Simulation summary

r2SCAN+rVV10 gives cubic Pb₃SnTe₄ [Pm3̄m, cubic] (remark: has imaginary modes; without LO-TO splitting) a top zone-centre optical mode of 81 cm-1. In experiments on Sn0.25Pb0.75Te (alloy, Fm-3m), the highest zone-centre phonon is 35.7 cm⁻¹ (film, 300 K, infrared reflectivity).
r2SCAN+rVV10 with HSE06 band edges predicts that vanadium replacing cadmium in orthorhombic Hg₃CdS₄ [Pmn2₁, orthorhombic] (remark: further charges may be stable) has an E(+3/+2) - E_VBM of 0.28 eV, an E_CBM - E(+3/+2) of 0.61 eV, an E(+2/+1) - E_VBM of 0.33 eV and an E_CBM - E(+2/+1) of 0.56 eV.
r2SCAN + SOC gives triclinic BaAg₂GeTe₃S [P1, triclinic] (remark: The undoped crystal's own electrons and holes change the coefficient by 10 μV/K or more up to 10¹⁹ per cm³ at 600 K and up to 10¹⁹ at 900 K, and the second set's often at heavier doping and lower temperature too. Those values, of which some even have their sign reversed, hang on the gap, and on giving electrons and holes the same relaxation time. r2SCAN usually makes a gap too narrow. HSE06 gives these bands a gap of 0.65 eV) an undoped Seebeck coefficient at room temperature of -40 uV/K, an undoped Seebeck coefficient at 600 K of -25 uV/K and an undoped Seebeck coefficient at 900 K of -23 uV/K.
DFT (r2SCAN) gives orthorhombic Nb₄Au [Fmmm, orthorhombic] a heat of formation of -0.08 eV per atom.
PET-OMat-S (machine-learned potential) predicts that kotulskite (palladium monotelluride) [P6₃/mmc, hexagonal] has a lowest q = 0 optical phonon frequency ν_opt (minus sign if imaginary) of 68.02 cm-1.
DFT (r2SCAN) predicts that trigonal YCdIn [P3̄m1, trigonal] has a volume of 25.2 Å3/atom.
DFT (PBEsol) predicts that thenardite-type cadmium orthosilicate has a lowest q = 0 optical phonon frequency ν_opt (minus sign if imaginary) of 69.78 cm-1, a direction-averaged lattice contribution to the thermal conductivity at room temperature of 3.240 W/(m·K) and a κ_l,avg (300 K, no isotope scattering) of 3.258 W/(m·K).
BEEF-vdW gives a tetragonal Co₈Cu(001) slab [I4/mmm, tetragonal] (t_film = 7.0 Å) an average DOS within approximately ±0.2 eV of the Fermi level of 1.151 states/eV per atom, a spin polarization around the Fermi energy of -74.56 % and a maximum site-projected spin moment of 1.830 μ_B.
DFT-LDA predicts that cinnabar-type mercury(II) selenide [P3₂21, trigonal] has a theoretical band gap E_g of 0.56 eV. In the lab, HgSe (F-43m) shows a band gap of 0.0 eV (zero-gap material).
DFT (r2SCAN) predicts that Mn4Au2CN [P-3m1] (remark: metallic, and in good metals electrons carry most of the heat) has a Pugh ratio (K/G) of 2.02, a compressional wave velocity of 4.60 km s⁻¹, a transverse speed of sound of 2.51 km s⁻¹, an average sound velocity of 2.80 km s⁻¹, a T_D of 357 K and a κ_min of 0.98 W/(m·K).
DFT (r2SCAN) predicts that triclinic CaGe₂O₅ [P1̄, triclinic] has a nearest-neighbour Ge–O distance of 1.75 Å and a nearest-neighbour Ca–O distance of 2.29 Å.
DFT (r2SCAN) gives tetragonal Ba₅Ho₈Zn₄O₂₁ [I4/m, tetragonal] a barium phonon band centre of 105 cm-1, a holmium phonon band centre of 146 cm-1, a zinc phonon band centre of 196 cm-1 and an oxygen phonon band centre of 375 cm-1.
DFT (r2SCAN) gives tetragonal Nb₂Ge [I4/mmm, tetragonal] an interband contribution to ε_2 at 0.5 eV of 85, an interband contribution to ε_2 at 0.75 eV of 50, an interband contribution to ε_2 at 1 eV of 39, an interband contribution to ε_2 at 1.25 eV of 30, an interband contribution to ε_2 at 1.5 eV of 32 and an interband contribution to ε_2 at 2 eV of 22.
HSEsol gives rhombohedral CrAs₂Se₆ [R3, rhombohedral] a theoretical band gap E_g of 0.00 eV.
r2SCAN+D3(BJ) predicts that a sheet of monoclinic ZrVTe₄ [P2/m, monoclinic] (thickness of 2 layers) has a cleaving energy of 0.45 J/m2.
DFT (r2SCAN) gives orthorhombic VMn₃Ir₄ [Pmmm, orthorhombic] a main component V_zz of the EFG tensor at V of -1.26 ×10²¹ V/m², an EFG asymmetry parameter η at the V site of 0.88, a magnitude of the V quadrupole coupling constant of 1.59 MHz and a maximum vanadium nuclear quadrupole resonance (NQR) frequency of 0.312 MHz.
DFT (r2SCAN) gives hexagonal Ti₅CuBi₃ [P6₃/mcm, hexagonal] a Fermi-level DOS including spin-orbit effects of 0.56 per eV per atom.
DFT-LDA predicts that rhombohedral MgCd₄Te₅ [R3m, rhombohedral] has a harmonic mean of the directional hole effective masses of 0.182 m0.
r2SCAN+rVV10 gives a rhombohedral LiAu₂(011̄5) slab [R3̄m, rhombohedral] a surface energy γ of 1.05 J/m2.
EAM (force field) predicts that body-centered cubic metallic silver (at 5 GPa) has a volume of 16.4 Å3/atom. Experiment gives Ag (Fm-3m) at ambient pressure a volume of 16.87 Å³/atom (diffraction).
CHGNet 0.3.0 (machine-learned potential) gives D019 Fe₃Ga (-1.5% equibiaxial strain in (0001)) a total energy per atom referenced to zero strain of 3.213 meV per atom and an average of the two in-plane principal stresses (tension taken as positive) of -2.870 GPa.
DFT (r2SCAN) predicts that Heusler-type trimanganese silicide has a magnetic moment of 0.25 μB/atom.
r2SCAN+rVV10 predicts that tetragonal CaLa₂AlN [P4/mmm, tetragonal] (remark: metallic, and in good metals electrons carry most of the heat) has a Pugh ratio (K/G) of 1.46, a compressional wave velocity of 5.20 km s⁻¹, a transverse speed of sound of 3.11 km s⁻¹, an average sound velocity of 3.44 km s⁻¹, a T_D of 349 K and a κ_min of 0.74 W/(m·K).
PET-OMAD-S (machine-learned potential) gives orthorhombic WPt₂Ge₃ [Pmc2₁, orthorhombic] a heat of formation of -0.32 eV per atom.
DFT (r2SCAN) gives tetragonal Mg₆Zn₂N [P4/mmm, tetragonal] a volume of 17.3 Å3/atom.
DFT (r2SCAN) predicts that tetragonal MgIr₄ZnGa₂ [P4/mmm, tetragonal] has an elastic stiffness C11 of 378 GPa, an elastic stiffness C12 of 137 GPa, an elastic stiffness C13 of 160 GPa, an elastic stiffness C33 of 352 GPa, an elastic stiffness C44 of 121 GPa and an elastic stiffness C66 of 95.9 GPa.
r2SCAN+rVV10 with HSE06 band edges predicts that a cubic ZrB₁₂ (111) contact on hexagonal MoSe₂ (0001) (remark: this method failed a lab check: a barrier's change between two metals on one substrate) has an E_c − E_F at the interface of 1.22 eV and an E_F − E_v at the interface of 0.18 eV.
r2SCAN+U gives rhombohedral Ca₃Fe₂(SeO₃)₆ [R3̄c, rhombohedral] (remark: without LO-TO splitting) a top zone-centre optical mode of 867 cm-1.
DFT (r2SCAN) predicts that a cubic CsCu₃S₃(111) slab [Pm3̄n, cubic] has a workfunction of 4.50 eV.
DFT (r2SCAN) gives orthorhombic Rh₃Pt₃Sn₂ [Pmmm, orthorhombic] a hyperbolic bandwidth of 0.00 eV and a mean imaginary dielectric constant ε₂ due to interband transitions at wavelengths of 800 to 2500 nm of 32.
DFT-LDA predicts that orthorhombic MnNF [Pmn2₁, orthorhombic] (at 4 GPa) has a magnetic moment of 0.00 μB/atom.
r2SCAN+U+rVV10 predicts that AgFe2Cl6 [C2] has a nearest-neighbour Fe–Cl distance of 2.18 Å and a nearest-neighbour Ag–Cl distance of 2.60 Å.